{"formula": "ramsdellite manganese dioxide", "case": "double counting: following, kelvin: 600", "xc": "PBEsol+DMFT at 600 K, paramagnetic", "paramagnet's gap by DMFT [eV]": 1.7, "paramagnet's largest lasting local moment along one axis by DMFT [μB]": 2.9, "largest instantaneous local moment along one axis by DMFT [μB]": 3.13, "measured": "MnO2 (P42/mnm): band gap = 0.26 eV (powder)"}
{"formula": "ordered MgTe0.75Se0.25", "sg": "Cm", "xc": "LDA", "hole mass (harmonic mean over directions) [m_e]": 0.481, "energy of mixing from MgTe and MgSe in the P63mc structure [meV/atom]": 14.21}
{"formula": "Rb3MnO4", "sg": "P21/m", "xc": "r2SCAN+U", "volume [Å³/atom]": 21}
{"formula": "antifluorite rubidium sulfide", "sg": "Fm-3m", "xc": "PBEsol", "theoretical band gap [eV]": 2.0}
{"formula": "HgAl2Se4", "sg": "I-4", "case": "at the lattice parameters of HgAl2S4", "xc": "HSE06@PBE", "theoretical band gap [eV]": 2.6}
{"formula": "Cs2TiH6", "sg": "R32", "xc": "r²SCAN", "volume [Å³/atom]": 23}
{"formula": "FeTiCl4", "sg": "C2/m", "case": "double counting: fixed, kelvin: 600", "xc": "PBEsol+DMFT at 600 K with a fixed double counting, paramagnetic", "paramagnet's gap by DMFT [eV]": 1.3, "paramagnet's largest lasting local moment along one axis by DMFT [μB]": 3.7, "largest instantaneous local moment along one axis by DMFT [μB]": 3.77}
{"formula": "cubic zinc sulfide", "xc": "PBE", "bulk modulus [GPa]": 68, "measured": "bulk modulus = 77 GPa (zincblende)"}
{"formula": "LiMgAsO4", "sg": "Pnma", "xc": "r2SCAN+rVV10", "formation energy [eV/atom]": -2.2}
{"formula": "rock-salt strontium selenide", "case": "(001) biaxial strain, ε = -3.6%", "xc": "PET-OMat-S (machine-learned potential)", "volume [Å³/atom]": 29, "measured": "unstrained SrSe (Fm-3m): volume = 30.23 Å³/atom (diffraction)"}
{"formula": "D022 niobium trialuminide", "case": "under uniaxial strain of -1% in the [110] direction", "xc": "PBEsol", "lowest optical phonon at the zone centre (negative if imaginary) [cm⁻¹]": 174.6}
{"formula": "Mg2RuH6", "sg": "Fm-3m", "xc": "r²SCAN", "volume [Å³/atom]": 8}